First-principles data

compound  space group  system  experimental value  functional  remark  mean atomic volume [Å³ per atom]
Na3Cu4S4  P2/m  -  Na3Cu4S4 (Pbam): volume 17.96 Å³/atom (diffraction)  r2SCAN+rVV10  -  17
CuPt-type GaInP2  -  -  -  GFN1-xTB (tight binding)  -  24
Al3PAs2  P3m1  -2% biaxial strain in the (10-10) plane  -  GFN1-xTB (tight binding)  -  21
Ir2RbGe2  I4/mmm  -  -  r²SCAN  -  23
Mo2Nb2O11  R-3m  -  -  r²SCAN  -  16
Sr2HgGe  Fm-3m  -  -  r²SCAN  -  30
HfH  R-3m  -  -  GGA-PBEsol  -  12
GdPd6Pb  Fm-3m  -  -  r²SCAN  -  17
Al2LaGe2  P-3m1  +1% uniaxial strain along [0001]  unstrained Al2LaGe2 (P-3m1): volume 22.43 Å³/atom (diffraction)  GGA-PBE  -  23
NiAlBN  P4/nmm  -  -  MACE-MPA-0 (machine-learned potential)  -  9
RuPbO3  Fd-3m  no spin  -  r2SCAN+rVV10  -  13
ZnGeN2  P-6m2  -  ZnGeN2 (Pna21): volume 11.40 Å³/atom (diffraction)  PBE+D3(BJ)  -  13
3C-SiC  -  -  volume 10.35 Å³/atom (diffraction)  r²SCAN  -  10
9R Li  R-3m  -  volume 21.06 Å³/atom (20 K, diffraction)  r²SCAN  doubtful  21
MoGeSi  P4/mmm  no spin  -  r²SCAN  -  14
L10 PtPd  P4/mmm  -  -  EAM (force field)  -  15
TlCdYCa  F-43m  -  -  r²SCAN  -  27
Ni3S2  R32  -  volume 13.50 Å³/atom (diffraction)  GGA-PBEsol  -  13
wurtzite AlN  P63mc  -  volume 10.43 Å³/atom (diffraction)  LDA  -  10
EuOBr  P4/nmm  -  volume 20.57 Å³/atom (diffraction)  GGA-PBE  -  24
antiperovskite AlLa3N  Pm-3m  -  -  r²SCAN  -  26
Mg2SrN2  P-3m1  -  -  r²SCAN  -  14
PbCa6SBr6Cl6  R-3  -  -  r²SCAN  -  31
VTa2N3  P-6m2  -  -  r²SCAN  -  10